Calculated properties

LDA gives Pb4Te3Se (space group No. 221) a V/N of 31.5 A^3/atom.
PET-OMat-S (machine-learned potential) predicts that AlCuHf2 (space group No. 123) has a V/N of 17.7 A^3/atom.
As measured, AuCu3 (Pm-3m) at ambient pressure has a volume of 13.08 Å³/atom (diffraction). EAM (force field) gives L12 AuCu3 (space group Pm-3m) (at 12 GPa) a V/N of 12.4 A^3/atom.
r2SCAN+rVV10 gives KLu2F7 (space group Cmmm) a V/N of 15.8 A^3/atom.
GGA-PBE gives ScAlN2 (space group P3m1) (-1.5% biaxial strain in the (0001) plane) a V/N of 12.4 A^3/atom.
In experiments on LiSH (Ama2), the volume is 15.90 Å³/atom (diffraction). r²SCAN predicts that LiSH (space group Ama2) has a V/N of 15.7 A^3/atom.
GGA-PBE predicts that InScN2 (space group No. 156) (+1.2% isotropic strain within the (0001) plane) has a V/N of 15.4 A^3/atom.
r²SCAN predicts that CoYC2 (space group No. 38) has a V/N of 11.9 A^3/atom.